Calculated properties

RhPtZnIn (space group F-43m, #216) by r2SCAN → plasma frequency 5.76 eV, rms Fermi velocity 5.82 ×10⁵ m/s, resistivity times mean free path 11.2 ×10⁻¹⁶ Ω m², spin polarisation of current 14 %
K3CeU2O9 (space group P3m1, #156) by r2SCAN+U shifted to the HSE06 gap → onset of direct absorption at 1 per μm 4.24 eV, calculated onset above band gap 1.42 eV, onset of direct absorption at 10 per μm 4.31 eV, direct absorption at 589 nm 0.00 per μm, efficiency of an ideal solar cell 0.5 μm thick by direct absorption 0.3 %
Mg2Ti6Zn (space group I4/mmm, #139) by r2SCAN+rVV10 (remark: the magnetic order is undecided) → largest atomic moment 0.12 μB, magnetisation 0.02 T, size of the spin polarisation at Fermi level 1 %, lead of parallel spins over the best other order 0.0 meV per magnetic atom
La2NiPdAs2 (space group P-6m2) by HSE06 → calculated band gap 0.00 eV
Rb2AmCl5 (space group Pnma, #62) by r2SCAN+rVV10 → magnetisation 0.30 T
Co3AuSn2, (10-10) film, about 11 Å thick (on the ordered crystal's own axes), with Bi for the outermost Sn by HSE06 → calculated band gap 0.00 eV
Ga2VMoO6 (space group C2/c, #15) by HSE06 → sizes of the largest moments within atomic spheres (Mo) 1.75 μB, sizes of the largest moments within atomic spheres (V) 1.51 μB
Cu2ZnGeTe3.917S0.083 (space group I-4), random alloy by HSE06 → calculated band gap with spin-orbit coupling 0.49 eV, calculated least direct gap 0.76 eV, calculated gap bowing 0.87 eV, bowing with spin-orbit coupling -3.22 eV
Ga2MoSe6 (space group P6_3/mmc, #194) by r2SCAN+rVV10 → density 5.62 g/cm³, energy above competing phases 208 meV/atom, cohesive energy 3.57 eV/atom, states at Fermi level 0.25 per eV per atom
ThAl4C4 (space group I4/m) by r2SCAN (remark: has imaginary modes) → most imaginary phonon frequency -28 cm-1
Ag2RaSiS4 (space group I-42m, #121) by HSE06 → calculated band gap 2.06 eV
Ba2LaO3, slab model of the (001) surface, thickness t ≈ 12 Å (ordered-cell indices), Sr substitution at the outermost Ba sites by r2SCAN → work function 2.92 eV
Al2Te3 (space group Cm, #8) by evGW0@r2SCAN → calculated band gap 1.86 eV [measured: Al2Te3 (phase not stated): band gap 2.4 eV]
YbMg2 (space group P6_3/mmc, #194) by r2SCAN → formation energy -0.13 eV/atom [measured: formation enthalpy -41 kJ/mol (by high-temperature drop calorimetry)]
PaHCl (space group R-3m) by r2SCAN+rVV10 → magnetic moment 0.31 μB/atom
Ba2SiS4 (space group P2_1/c, #14) by r2SCAN+rVV10 → electron mass (at 4° from a) 1.3 m_e, electron mass (along b) 2.3 m_e, electron mass (at 4° from the normal to the ab plane) 6.1 m_e